[r2SCAN] hcp hafnium: longitudinal speed of sound = 3.84 km/s [observed: longitudinal speed of sound = 3671 m/s]
[optB88-vdW] ThCr2Si2-type BaPd2As2 in I4/mmm: longitudinal speed of sound = 3.87 km/s, transverse speed of sound = 2.06 km/s, Debye temperature = 244 K [observed: BaPd2As2 (ThCr2Si2-type tetragonal, I4/mmm): Debye temperature = 137 K (single crystal, calorimetric, specific heat)]
[r²SCAN+D4] EuAuSb in P63/mmc: longitudinal speed of sound = 3.18 km/s, transverse speed of sound = 1.77 km/s, Debye temperature = 195 K
[r²SCAN+rVV10] Al-Si-B-O-N glass (cation ratio Al:Si:B = 37:34:29, N/(N+O) = 0.24) (remark: a learned potential made the glass): longitudinal speed of sound = 7.46 km/s, transverse speed of sound = 4.20 km/s
[r²SCAN+rVV10] Si-B-O-N glass (cation ratio Si:B = 73:27, N/(N+O) = 0.73) (remark: a learned potential made the glass): longitudinal speed of sound = 9.15 km/s, transverse speed of sound = 5.29 km/s
[MS2] Mo3Sb7 in Im-3m: longitudinal speed of sound = 4.81 km/s, transverse speed of sound = 2.62 km/s, Debye temperature = 310 K [observed: Debye temperature = 283 K (polycrystal, calorimetric, relaxation calorimetry)]
[LDA] hcp osmium: longitudinal speed of sound = 6.03 km/s, transverse speed of sound = 3.54 km/s, Debye temperature = 489 K [observed: longitudinal speed of sound = 5750 m/s, or 5.75 km/s (polycrystal, 293 K), transverse speed of sound = 3340 m/s, or 3.34 km/s (hcp), Debye temperature = 500 K (compiled low-temperature limit)]